Computed values

When LaO3V (Pnma) is measured, the volume is 12.11 Å³/atom (diffraction). Within r2SCAN+U, LaO₃V (space group Imma, no. 74) is found to have a volume of 12.1 Å³ per atom.